Simulation summary

- cubic MgGaBi (F-43m, no. 216): DFT-LDA lowest optical phonon at the zone centre (negative if imaginary) 64.64 cm⁻¹
- tetragonal WP (tungsten monophosphide) (I41md, no. 109): r2SCAN meta-GGA lowest optical phonon at the zone centre (negative if imaginary) 114.3 cm⁻¹, resistivity from phonons at 300 K (in the basal plane) 29.18 μΩ cm, resistivity from phonons at 300 K (along c) 24.13 μΩ cm, electron-phonon coupling constant λ 0.668, electrons' mean free path at 300 K 4.491 nm; vs measured: WP (Pnma): electron–phonon coupling constant 0.453 (single crystal, by McMillan's formula, McMillan formula); WP (orthorhombic MnP-type (B31), Pnma): resistivity 40 μΩ cm (single crystal, 295 K, four-probe resistivity)
- ZrTaFe2 (P4/mmm): PET-OMat-S (machine-learned potential) lowest optical phonon at the zone centre (negative if imaginary) 93.02 cm⁻¹
- tetragonal LaMo2Si2C (P4/mmm, no. 123), +1.6% uniaxial strain along [110]: r2SCAN meta-GGA lowest optical phonon at the zone centre (negative if imaginary) 118.0 cm⁻¹
- cubic Cr2Ni (Fd-3m, no. 227), on the lattice of Cr2Ir: r2SCAN meta-GGA lowest optical phonon at the zone centre (negative if imaginary) 132.1 cm⁻¹
- monoclinic ZnInAl3 (Cm, no. 8): PET-OMAD-S (machine-learned potential) (remark: doubtful) lowest optical phonon at the zone centre (negative if imaginary) 68.78 cm⁻¹
- orthorhombic BiGaO3 (Pcca, no. 54): r2SCAN meta-GGA lowest optical phonon at the zone centre (negative if imaginary) 19.86 cm⁻¹, mean electronic relative permittivity 4.772, long-wavelength refractive index (mean over directions) 2.184
- tetragonal PbSi4C5 (I-4, no. 82): PET-OMAD-S+D3(BJ) (machine-learned potential) lowest optical phonon at the zone centre (negative if imaginary) 175.7 cm⁻¹, mean lattice thermal conductivity at 300 K 106.0 W/(m K), lattice thermal conductivity across the c axis at 300 K 106.5 W/(m K), lattice thermal conductivity along the c axis at 300 K 104.9 W/(m K), mean lattice thermal conductivity at 300 K with a single isotope of each element 111.8 W/(m K)
- antiperovskite Co3InN: r2SCAN meta-GGA lowest optical phonon at the zone centre (negative if imaginary) 164.9 cm⁻¹
- Bi2S2Se (R-3m): PET-MAD-S 1.6+D3(BJ) (machine-learned potential) lowest optical phonon at the zone centre (negative if imaginary) 40.90 cm⁻¹
- monoclinic La2Y2PSbBi2 (P2/m, no. 10), +1.2% biaxial strain in the (100) plane: GGA-PBEsol lowest optical phonon at the zone centre (negative if imaginary) 52.69 cm⁻¹
- tetragonal K2AlH5 (P4/mmm, no. 123): r2SCAN meta-GGA lowest optical phonon at the zone centre (negative if imaginary) 103.9 cm⁻¹, mean electronic relative permittivity 2.766, long-wavelength refractive index (mean over directions) 1.663, birefringence (extraordinary less ordinary index) 0.095